Calculated properties

Q: What does r2SCAN give for Br substituting for C (4-fold site) in Al8C3N4 (R-3m) (1 in 9)?
A: The lattice constant a is 3.245 Å, the lattice constant c is 55.89 Å, the mean distance from the doped site to its 4 nearest neighbours is 2.474 Å and the change in volume per atom is 2.986 %.

Task: estimate the r2SCAN+rVV10 result for Bi3As (Pmm2, orthorhombic).
Answer: formation energy 0.04 eV/atom

Task: estimate the r2SCAN+rVV10 result for Bi3Te2Se (P-3m1).
Answer: elastic constant (C11) 75.8 GPa, elastic constant (C12) 21.2 GPa, elastic constant (C13) 22.0 GPa, elastic constant (C33) 33.5 GPa, elastic constant (C44) 20.5 GPa and elastic constant (C14) 11.4 GPa

Q: What does r2SCAN give for YCoP (I4_1md, tetragonal)?
A: The width of hyperbolic range is 0.00 eV and the mean interband ε2 from 800 to 2500 nm is 32.

Q: What does r2SCAN+rVV10 give for amorphous 60.8ZrO2–26.6Ta2O5–12.7HfO2 (mol%) (remark: a learned potential made the glass)?
A: The Cahill-Pohl minimum thermal conductivity at 300 K is 0.94 W/(m K), the Cahill-Pohl minimum thermal conductivity at high temperature is 1.0 W/(m K), the longitudinal speed of sound is 4.95 km/s and the transverse speed of sound is 2.58 km/s.

Task: estimate the r2SCAN result for Ti5TaIr6 (Immm, orthorhombic).
Answer: reflectance (450 nm) 57 %, reflectance (550 nm) 57 %, reflectance (633 nm) 57 % and reflectance (650 nm) 57 %

Task: estimate the r2SCAN result for CoPd4Cu (P4/mmm).
Answer: permittivity at 633 nm (ε1) -15 and permittivity at 633 nm (ε2) 19

Task: estimate the HSE06 with spin–orbit coupling result for hole-type charge carriers in ordered Hg0.5Cd0.5Se (Pmn2_1, orthorhombic).
Answer: highest power factor over relaxation time (with a coefficient of at least 100 microvolt per K, 600 K) 15 ×10¹⁰ W/(m K² s)

Q: What does PBEsol give for ordered Tc2Ge0.5Si0.5 (P4/mmm, tetragonal)?
A: The shear modulus is 123 GPa and the Young's modulus is 322 GPa.

Task: estimate the r2SCAN result for HgSiSe (P3m1, trigonal) (1 GPa).
Answer: volume 22.7 Å³/atom

Q: What does r2SCAN give for RaAu2Cl6 (Immm, orthorhombic)?
A: The elastic Debye temperature is 126.1 K.

Task: estimate the r2SCAN+rVV10 result for silver tungsten sulfide (P-42m, tetragonal).
Answer: volume 25.9 Å³/atom

Task: estimate the PBEsol result for CoPt4Cd (P4/mmm, tetragonal).
Answer: net magnetic moment 0.45 μB/atom

Task: estimate the Meep, on r2SCAN result for TiTa4N6 (P6_322, hexagonal) (gap: HSE06, wavelength: 248, period: 100, width: 30, height: 240).
Answer: wire-grid transmittance at 248 nm 24 %

Task: estimate the HSE06 result for a missing nitrogen atom in amorphous Si36.36O45.45N18.18 (site-averaged) (remark: this method failed its lab check in oxides; a learned potential made the glass; HSE06 spreads holes too much in silica).
Answer: transition level above valence band (+1/0) 2.77 eV, transition level below conduction band (+1/0) 2.69 eV, transition level above valence band (0/-1) 3.22 eV, transition level below conduction band (0/-1) 2.24 eV, transition level above valence band (+1/-1) 2.99 eV and transition level below conduction band (+1/-1) 2.46 eV

Q: What does optB88-vdW give for B2BrI5 (Pm) (at 8 GPa)?
A: The lowest optical phonon at the zone centre (negative if imaginary) is 58.09 cm⁻¹.

Q: What does r2SCAN give for ordered Zn0.5Cd0.5Sn0.5Ge0.5As2 (P1, triclinic)?
A: The calculated band gap is 0.22 eV.

Q: What does r2SCAN give for Ba3SrSb2O9 (P-1) (at 300 K)?
A: The lattice thermal conductivity is 0.78 W/(m K), the isotopically pure lattice thermal conductivity is 0.78 W/(m K), the lattice thermal conductivity in 100 nm grains is 0.76 W/(m K), the lattice thermal diffusivity is 0.38 mm²/s, the isochoric heat capacity is 2.07 MJ/(m³ K) and the heat capacity weighted anharmonic linewidth percent of frequency is 5.8.

Q: What does r2SCAN+rVV10 give for CoVSe3 (Ama2, orthorhombic)?
A: The hole mass (along b) is 2.1 m_e, the hole mass (along a) is 2.5 m_e and the hole mass (along c) is 5.2 m_e.

Q: What does r2SCAN give for YNi2P2 (P4/nmm, tetragonal)?
A: The electrons per atom (filled shells, Y 4d) is 2.3, the electrons per atom (filled shells, Ni 3d) is 8.9, the band centre from the Fermi level (filled shells, Ni 3d) is -2.67 eV, the electrons per atom (filled shells, P 3p) is 3.7 and the band centre from the Fermi level (filled shells, P 3p) is -4.90 eV.

Task: estimate the r2SCAN with HSE06 band edges result for a silicon-for-arsenic substitution in MgAs4 (P4_12_12, tetragonal) (8b site (0.07, 0.68, 0.8), under growth conditions most favorable to the defect).
Answer: formation energy with Fermi level in mid gap 0.77 eV

When HfO2 (P21/c) is measured, the volume is 11.53 Å³/atom (diffraction).
Q: What does HSE06+D3 give for monoclinic hafnia?
A: The volume is 11.3 Å³/atom.

Q: What does r2SCAN+rVV10 give for the (31-2) surface of BiS2 (C2/m) (ending in S over S and S)?
A: The outer atoms move out from slab middle (S) is 0.07 Å.

Task: estimate the r2SCAN+rVV10 result for MgGeI4 (C2/m, monoclinic).
Answer: electron mass within layers 0.32 m_e, electron density of states mass 0.63 m_e, effective density of conduction states at 300 K 1.3e+19 per cm³, distance to the next conduction band 0.43 eV, hole mass 0.95 m_e and hole mass within layers 0.85 m_e

Task: estimate the r2SCAN+rVV10 result for amorphous As36Se64 (remark: a learned potential made the glass; this method failed its lab check; its conductivities tend to be low).
Answer: Allen-Feldman thermal conductivity (100 K) 0.134 W/(m K), Allen-Feldman thermal conductivity (150 K) 0.143 W/(m K), Allen-Feldman thermal conductivity (200 K) 0.147 W/(m K), Allen-Feldman thermal conductivity (250 K) 0.149 W/(m K), Allen-Feldman thermal conductivity (400 K) 0.151 W/(m K) and Allen-Feldman thermal conductivity (500 K) 0.152 W/(m K)

Q: What does r2SCAN give for Sr5Ta4O15 (P-3c1, trigonal)?
A: The strongest infrared line is 205 cm-1, the strongest infrared line's intensity is 3932 km/mol, the total infrared intensity is 27388 km/mol and the highest polar longitudinal frequency is 876 cm-1.

Q: What does r2SCAN, averaged at 300 K, over all directions give for GeTe3O8 (Ia-3)?
A: The mean hole mass is 6.60 mₑ.

Q: What does r2SCAN give for Sr3Cu4Ga2 (C2/m)?
A: The elastic constant (C11) is 81.0 GPa, the elastic constant (C12) is 21.0 GPa, the elastic constant (C13) is 30.3 GPa, the elastic constant (C22) is 120 GPa, the elastic constant (C23) is 37.7 GPa and the elastic constant (C33) is 76.6 GPa.

Q: What does G0W0 from r2SCAN, before the exciton give for MgZnSnO4 (P4_122, tetragonal)?
A: The calculated band gap by G0W0, before the exciton is 4.74 eV.

Task: estimate the HSE06 result for CuP2MoSe6 (C2/c, monoclinic).
Answer: net magnetic moment 0.30 μB/atom

As measured, YScO3 (perovskite, Pnma) has a density of 4.931 g/cm³ (from unit-cell volume).
Q: What does r2SCAN give for yttrium scandate (P2_1/m, monoclinic)?
A: The density is 4.580 g/cm³, the mean distance to the nearest neighbour is 2.080 Å, the lattice constant a is 5.882 Å, the lattice constant b is 3.816 Å, the lattice constant c is 5.946 Å and the β of the conventional cell is 98.81 °.

Q: What does r2SCAN give for BaMg2Ga2N4 (Cm) (at 600 K)?
A: The median free path (heat carriers) is 35 nm, the median speed (heat carriers) is 3.3 km/s and the median lifetime (heat carriers) is 9.0 ps.